SG4 predicts that the point defect V_Rh[0] in NbRh₂Zn in I4/mmm (supercell of 32 atoms) has a D(E) averaged from about 0.4 eV below to about 0.4 eV above EF of 0.466 states/eV per atom.
AK13 gives BaAs in P6̄m2 a directional harmonic mean hole mass ⟨1/mh*⟩⁻¹ of 0.821 m0.
r2SCAN+rVV10 with HSE06 band edges gives orthorhombic zirconia(110) on an orthorhombic barium zinc fluoride (010) substrate a valence band lineup (ZrO₂ measured from BaZnF₄) of 2.54 eV and a conduction band lineup (ZrO₂ measured from BaZnF₄) of 0.87 eV.
r²SCAN gives Ba₂FePtO₆ in R3̄m an avg. spin mag. moment per Fe (own + induced) of 4.41 Bohr magnetons.
r2SCAN with HSE06 band edges gives the point defect V_Ta in Bi₇Ta₃O₁₈ in P1 (Wyck. 1a, frac. coords. 0.83 0.65 0.79, most defect-favoring growth limit) (remark: further charges may be stable) a formation energy E_f of the defect with charge -4 for a Fermi level at the top of the valence band of 10.10 eV and a formation energy E_f of the defect with charge -5 for a Fermi level at the top of the valence band of 11.03 eV.
r²SCAN predicts that TiCo₂Si₆ in P3̄m1 (under biaxial strain of -3% in the (112̄0) plane) has a D(E) averaged from about 0.2 eV below to about 0.2 eV above EF of 0.333 states/eV per atom and a mean biaxial stress (tension positive) of -9.592 GPa.
r²SCAN gives Bi₂ZrO₅ in Pnma an E_f of -2.2 eV/atom.
r2SCAN+rVV10 predicts that SiAsSe in Pnna has a bulk modulus divided by modulus of rigidity of 1.53, a longitudinal speed of sound of 3.68 km s⁻¹, a transverse acoustic velocity of 2.18 km s⁻¹, a Debye-averaged speed of sound of 2.41 km s⁻¹, a Debye temperature TD of 247 K and a minimum lattice thermal conductivity of 0.53 W m-1 K-1.
HSE06 predicts that AgScO2 in P63/mmc has a computed direct gap Eg^dir of 4.24 eV and a computed Eg^SOC of 3.53 eV. When AgScO2 (R-3m) is measured, the optical gap is 3.8 eV (powder, diffuse reflectance).
r2SCAN with HSE06 band edges gives the point defect Hᵢ in Sr₅V₃O₁₂F (SVAP) in P6₃/m (at the allowed chemical potentials that minimize its formation energy) (remark: further charges may be stable) a ΔHf (EF = E_VBM + Eg/2) of 0.67 eV.
r²SCAN gives La₂Ag₂Si₃ in Cmcm an imaginary part of the interband dielectric function at 0.5 eV of 39, an imaginary part of the interband dielectric function at 0.75 eV of 27, an imaginary part of the interband dielectric function at 1 eV of 19, an imaginary part of the interband dielectric function at 1.25 eV of 18, an imaginary part of the interband dielectric function at 1.5 eV of 19 and an imaginary part of the interband dielectric function at 2 eV of 22.
r2SCAN+rVV10 gives Y₂GeSe in R3̄m (remark: metallic, and in good metals electrons carry most of the heat) a bulk modulus divided by modulus of rigidity of 1.52, a longitudinal speed of sound of 4.97 km s⁻¹, a transverse acoustic velocity of 2.95 km s⁻¹, a Debye-averaged speed of sound of 3.26 km s⁻¹, a Debye temperature TD of 333 K and a minimum lattice thermal conductivity of 0.71 W m-1 K-1.
HSE06 predicts that Mg₂Zn₃Se₅ in I4/mmm (remark: doubtful: it includes the strain energy of another functional's geometry) has an E_f of -0.9 eV/atom.
r²SCAN gives RbBa₃BiO₆ in R3̄c an in-plane (ab) electron effective mass of 0.54 m0 and an electron mass parallel to the c-axis of 0.61 m0.
r2SCAN with HSE06 band edges predicts that Y on Ba's site in BaTaF7 in Pa-3 (site 4b at 0.5 0.5 0.5) (remark: further charges may be stable) has a trap level Et − Ev (+/0) of 6.26 eV and a trap depth Ec − Et (+/0) of 1.80 eV.
rev-vdW-DF2 predicts that ZrTe₅ (zirconium pentatelluride) in Cmcm has an E_f of -0.5 eV/atom.